{"formula": "BaAg2SiTe3Se", "sg": "Cm, no. 8", "xc": "HSE06", "calculated minimum direct band gap [eV]": 0.95, "calculated Eg (with SOC) [eV]": 0.96, "calculated Eg^dir (with SOC) [eV]": 0.96}
{"formula": "K2ZrSb2Se6", "sg": "C2/m, no. 12", "xc": "HSE06", "calculated minimum direct band gap [eV]": 1.81}
{"formula": "hexagonal Na3Bi", "sg": "P63/mmc, no. 194", "xc": "HSE06", "calculated minimum direct band gap [eV]": 0.25, "calculated Eg (with SOC) [eV]": 0.00, "experiment": "Na3Bi (6-layer polytype, P63/mmc): band gap 0.07 eV (film, 4 layers, 4.5 K, scanning tunnelling spectroscopy); Na3Bi (monolayer (single triple layer), (001) oriented, P63/mmc): band gap 0.44 eV (monolayer, film, 5 K, scanning tunnelling spectroscopy)"}
{"formula": "stishovite (SiO2)", "sg": "P42/mnm, no. 136", "xc": "HSE06", "calculated minimum direct band gap [eV]": 7.66, "calculated Eg (with SOC) [eV]": 7.66, "experiment": "optical gap 8.75 eV (single crystal, 290 K, optical absorption threshold)"}
{"formula": "AgHg2GaTe4", "sg": "Pmn21, no. 31", "xc": "HSE06", "calculated minimum direct band gap [eV]": 0.66}
{"formula": "BaCaCdP2", "sg": "Cmc21, no. 36", "xc": "HSE06", "calculated minimum direct band gap [eV]": 1.71, "calculated Eg (with SOC) [eV]": 1.48}
{"formula": "Ca3Mn2Cu2Sb4", "sg": "P-3m1, no. 164", "xc": "HSE06", "calculated minimum direct band gap [eV]": 1.49}
{"formula": "Rb4SiSe4", "sg": "P42/nmc, no. 137", "xc": "HSE06", "calculated minimum direct band gap [eV]": 3.17, "calculated Eg (with SOC) [eV]": 3.11}